First-principles data

Task: estimate the r2SCAN with HSE06 band edges result for Ba-site Ni in NiAs-type baria.
Answer: zero-phonon line for hole capture in charge state -1 2.26 eV, reorganization energy for hole capture by the q = -1 defect 1.27 eV, peak photon energy emitted if hole capture by the -1 charge state is radiative 0.98 eV and full width at half maximum of the emission band at 300 K for hole capture at charge -1 0.64 eV

Task: estimate the r2SCAN+U and HSE06 result for U(PO4)Cl [No. 63].
Answer: frequency of the strongest IR mode 1091 1/cm, band strength A of the most intense IR absorption 1858 km/mol, total infrared absorption intensity 7415 km/mol and highest infrared-active longitudinal optical mode frequency 1215 1/cm

Task: estimate the r2SCAN with HSE06 band edges result for an O monovacancy in Ca(OH)Cl (calcium hydroxide chloride) [No. 186] (in the growth that favours it most) (remark: further charges may be stable).
Answer: formation energy ΔEf with the Fermi level at the center of the bandgap 1.87 eV

Q: What does r2SCAN give for CrWB8 [No. 31] (2 + 2 superlattice)?
A: The formation energy per atom is -0.17 eV per atom.

Q: What does r2SCAN+rVV10 give for YbCmTe3 [No. 63]?
A: The Yb 5d projected DOS at the Fermi level (states/eV per Yb atom) is 0.091, the Yb 4f projected DOS at the Fermi level (states/eV per Yb atom) is 2.87, the Cm-6d N(EF) in states per eV per Cm atom is 0.073, the Cm-5f N(EF) in states per eV per Cm atom is 0.056, the Te 5s projected DOS at the Fermi level (states/eV per Te atom) is 0.006 and the Te 5p projected DOS at the Fermi level (states/eV per Te atom) is 0.41.

Q: What does r2SCAN give for a (021) slab of SrLa8Sc7O24 [No. 2]?
A: The VBM depth below vacuum is 5.67 eV.

Q: What does r2SCAN give for a neutral Mg vacancy in MgLaRh4 [F-43m] (24-atom cell, from the pure elements)?
A: The ΔEf is 1.53 eV.

Q: What does r2SCAN give for SrMgIr [Pnma]?
A: The mean Bader charge on strontium atoms is 1.25 e, the mean Bader charge on magnesium atoms is 1.44 e and the mean Bader charge on iridium atoms is -2.70 e.

Q: What does r2SCAN give for Y3Pd4 [No. 148]?
A: The CIELAB lightness is 74, the colour parameter a* is 6, the CIELAB yellow-blue coordinate b* is 5 and the C* value in CIELAB color space is 8.

Q: What does r2SCAN+rVV10 give for RbGdS2 [No. 166]?
A: The me* in the ab plane is 0.59 m_e and the me*[001] is 0.74 m_e.

Task: estimate the r2SCAN result for LiCaPO4 (lithium calcium orthophosphate) [No. 159].
Answer: modulus of the calcium nuclear quadrupole coupling e²Qq/h 2.44 MHz and highest NQR transition frequency for Ca 0.499 MHz

Q: What does r2SCAN give for a (20-1) slab of Ba2Mg3Si4 [No. 12] (outermost layer Mg, subsurface Si and 2 Si)?
A: The scalar surface stress ½ Tr f (positive if tensile) is 0.8 N/m.

Q: What does r2SCAN+rVV10 give for Sr3GeI8 [No. 21]?
A: The energy above the convex hull is 47 meV atom⁻¹, the E_coh per atom is 3.28 eV per atom, the mass density is 4.18 g cm⁻³ and the formation enthalpy with spin-orbit coupling is -1.471 eV per atom.

Task: estimate the r2SCAN shifted to the HSE06 gap result for Ag2Ga2GeO6 [C2/m].
Answer: refractive index at 589 nm normal to the ab plane 2.00, refractive index n along [100] at λ = 589 nm 2.03 and refractive index along the b axis at 589 nm 2.03

Task: estimate the r2SCAN + SOC result for langbeinite-type Ba2Zr2Si3O12.
Answer: VB spin splitting 6 meV and spin splitting of the conduction band 0.00 meV

Q: What does r2SCAN give for Zr2CN [No. 47] (3 + 3 superlattice)?
A: The density of states N(E) averaged over approximately EF ± 0.4 eV is 0.261 states/eV per atom, the G_Hill is 179.6 GPa, the aggregate Young's modulus Y (VRH) is 433.0 GPa, the polycrystalline Poisson's ratio ν (Hill average) is 0.205, the longitudinal wave speed cL in a polycrystal is 8.398 km/s and the transverse elastic wave velocity in the polycrystal is 5.114 km/s.

Task: estimate the r2SCAN result for amorphous Ni59Al22Nb12W7 alloy (at.%) (remark: a learned potential made the glass; some cells are partly ordered).
Answer: vibrational specific heat (harmonic, T = 500 K) 0.373 J g⁻¹ K⁻¹ and vibrational specific heat (harmonic, T = 600 K) 0.377 J g⁻¹ K⁻¹

Task: estimate the r2SCAN with HSE06 band edges result for a Mg interstitial in CaMgP2O7 (calcium magnesium diphosphate) [No. 2] (remark: further charges may be stable).
Answer: zero-phonon line for hole capture in charge state 0 4.92 eV, reorganization energy for hole capture by the q = 0 defect 3.15 eV, peak photon energy emitted if hole capture by the 0 charge state is radiative 1.76 eV and full width at half maximum of the emission band at 300 K for hole capture at charge 0 1.10 eV

Task: estimate the r2SCAN result for CaSiN2 [Pbca].
Answer: frequency of the strongest IR mode 688 1/cm, band strength A of the most intense IR absorption 496 km/mol, total infrared absorption intensity 4786 km/mol and highest infrared-active longitudinal optical mode frequency 1033 1/cm

Q: What does PBEsol give for LiYF4 (lithium yttrium fluoride) [No. 123]?
A: The calculated electronic band gap is 7.00 eV.
Experimentally, LiYF4 (I41/a) has a band gap of 10.5 eV.

Task: estimate the r2SCAN+rVV10 with HSE06 band edges result for a TiS3 (001)/ScNbO4 (010) heterostructure.
Answer: valence band offset (TiS3 relative to ScNbO4) 1.91 eV and conduction band offset (TiS3 relative to ScNbO4) -2.14 eV

Task: estimate the r2SCAN result for CaLaZn2Ga2 [No. 164] (remark: metallic, and in good metals electrons carry most of the heat).
Answer: bulk/shear modulus ratio 1.25, vl 4.54 km/s, shear-wave speed cs 2.83 km/s, Debye sound velocity vD 3.11 km/s, Debye temp. 330 K and κ_min 0.72 W m⁻¹ K⁻¹

Q: What does r2SCAN+rVV10 give for CaYbAsCl [No. 160]?
A: The calculated electronic band gap is 0.00 eV.

Task: estimate the linear response in PBEsol result for TiAl7 [No. 123].
Answer: EPC constant λ 0.64

Task: estimate the r2SCAN result for Sr2Ag2Au4Al [No. 139].
Answer: Ag 4d orbital occupancy per atom 9.9, mean energy of the filled silver 4d states measured from the Fermi level -5.06 eV, Au 5d orbital occupancy per atom 9.8, mean energy of the filled gold 5d states measured from the Fermi level -4.68 eV, Al 3p orbital occupancy per atom 2.7 and mean energy of the filled aluminum 3p states measured from the Fermi level -3.25 eV

Q: What does r2SCAN give for BaSr2Zn6Al3 [P4/mmm]?
A: The modulus of rigidity is 31.4 GPa, the Young's modulus of elasticity is 76.3 GPa, the transverse contraction ratio is 0.21, the mass density is 4.73 g cm⁻³, the bulk modulus is 44.3 GPa and the universal anisotropy index (5G_V/GR + KV/KR − 6) is 0.34.

Q: What does r2SCAN give for MgNiIr4Ga2 [No. 123]?
A: The bulk modulus B is 232 GPa.

Q: What does r2SCAN give for Sr3Ni2In3 [No. 63]?
A: The zz component of the Ni electric-field-gradient tensor in its principal axis system is -0.71 ×10²¹ V/m², the ηQ(Ni) is 0.77, the modulus of the nickel nuclear quadrupole coupling e²Qq/h is 2.79 MHz and the highest NQR transition frequency for Ni is 1.53 MHz.

Task: estimate the PBEsol result for cubic titanium disulphide [No. 227].
Answer: average volume per atom 18.5 A^3/atom
As measured, TiS2 (C2/m) has a volume of 39.12 Å³/atom (diffraction).

Q: What does rVV10 give for a nanosheet of Pd2GeO6 [No. 12] (1 layer)?
A: The cleavage energy is 0.43 J m-2.

Task: estimate the r2SCAN+rVV10 result for C18H10Cl2 [No. 2].
Answer: electron effective mass along a 3.3 m_e

Task: estimate the r2SCAN result for Cu4ZrS4 [I-42m] (remark: signs depend on the cell's orientation).
Answer: piezoelectric matrix element e14 (stress-charge form) -0.04 C/m² and piezoelectric matrix element e36 (stress-charge form) -0.15 C/m²